DFT results

KCu2F5 in C2/c, no. 15
functional: DFT (r2SCAN)
theoretical electronic band gap: 1.3 eV

Ra5GeBr5 in C2/m
functional: r2SCAN+rVV10
theoretical electronic band gap: 0.0 eV

GaAlN2 in C2/m, no. 12, on the lattice of ScAlN2
functional: hybrid DFT (HSE06)
theoretical electronic band gap: 3.0 eV

K3Zn2IrO6 in C2/m
functional: DFT (r2SCAN)
theoretical electronic band gap: 0.0 eV

Sr3Ru2O7 in I4/mmm, no. 139, +3.6% shear strain between [110] and [001]
functional: PBEsol+DMFT
theoretical electronic band gap: 0.0 eV

TaV3Co4Ge4 in P-1, no. 2
functional: DFT-PBEsol
theoretical electronic band gap: 0.0 eV

SrMg2Bi2 in I4/mmm, no. 139
functional: hybrid DFT (HSE06)
theoretical electronic band gap: 0.5 eV

Pd2OF2 in I4_1/amd, no. 141
functional: DFT (r2SCAN)
theoretical electronic band gap: 1.2 eV

KMg6AlGe3O13(OH)F in P1, no. 1
functional: hybrid DFT (HSE06)
theoretical electronic band gap: 4.3 eV

Cd4ZnO5 in R3m, no. 160
functional: hybrid DFT (HSE06)
theoretical electronic band gap: 1.1 eV
measured: Cd0.8Zn0.2O (alloy, Fm-3m): optical gap = 2.52 eV (film, Optical gap)

YScIr in C2/m, no. 12
functional: DFT (r2SCAN)
theoretical electronic band gap: 0.0 eV

Zr4IrSi4 in C2/m, no. 12
functional: DFT (r2SCAN)
theoretical electronic band gap: 0.0 eV

Ti3Cd2 in R-3m, no. 166, on the lattice of Ti3Al2
functional: DFT-PBEsol
theoretical electronic band gap: 0.0 eV

Ti4PtCu in P4/mmm, on the lattice of Ti4PtAg
functional: hybrid DFT (HSE06)
theoretical electronic band gap: 0.0 eV

Li3CuB3O7 in P-1, no. 2
functional: r2SCAN+U
theoretical electronic band gap: 2.8 eV

CdMnTe2 in R3m, no. 160
functional: hybrid DFT (HSE06)
theoretical electronic band gap: 2.3 eV
measured: CdMnTe2 (alloy, F-43m): band gap = 2.2 eV (293 K, optical absorption edge)

InI in Cmcm, no. 63, on the r2SCAN+rVV10 structure
functional: LC-ωPBE
theoretical electronic band gap: 5.2 eV

Ta2Fe4ZnSi in P4/mmm, no. 123
functional: hybrid DFT (HSE06)
theoretical electronic band gap: 1.1 eV

NpPO4 in P2_1/c, no. 14
functional: DFT (r2SCAN)
theoretical electronic band gap: 2.0 eV

ScNbO4 in I4_1/amd, no. 141
functional: hybrid DFT (HSE06)
theoretical electronic band gap: 5.1 eV
measured: ScNbO4 (monoclinic wolframite-type, P2/c): band gap = 4.8 eV (powder, UV-vis diffuse reflectance)

BiCuSnO2S in P4/nmm, no. 129
functional: DD-r2SCANH with spin-orbit coupling
theoretical electronic band gap: 1.2 eV

CaAg2SnS4 in P-42m
functional: hybrid DFT (HSE06)
theoretical electronic band gap: 1.8 eV

Cs2AuPS4 in Pbcm, no. 57
functional: hybrid DFT (HSE06)
theoretical electronic band gap: 3.0 eV

Rb3LiSc2Cl9 in P-3m1, no. 164
functional: hybrid DFT (HSE06)
theoretical electronic band gap: 0.0 eV

Pd2CuAl in Fmmm, no. 69
functional: DFT (LDA)
theoretical electronic band gap: 0.0 eV

Ba3AlAs3 in Cmce, no. 64
functional: hybrid DFT (HSE06)
theoretical electronic band gap: 1.2 eV

Au2SnSb2 in R-3m, no. 166, -1.5% biaxial strain in the (0001) plane
functional: hybrid DFT (HSE06)
theoretical electronic band gap: 0.0 eV

FeNiGe in P-62m, no. 189
functional: PBEsol+DMFT
theoretical electronic band gap: 0.0 eV

Rh3AuGe4 in Pm, no. 6
functional: DFT (r2SCAN)
theoretical electronic band gap: 0.0 eV

VNi7Ge2 in I4/mmm, no. 139
functional: PBEsol+DMFT
theoretical electronic band gap: 0.0 eV

InGaTe2 in P-3m1, no. 164
functional: HSE06+D3
theoretical electronic band gap: 1.0 eV

AgMnSnTe3 in P2_1/m, no. 11
functional: hybrid DFT (HSE06)
theoretical electronic band gap: 0.0 eV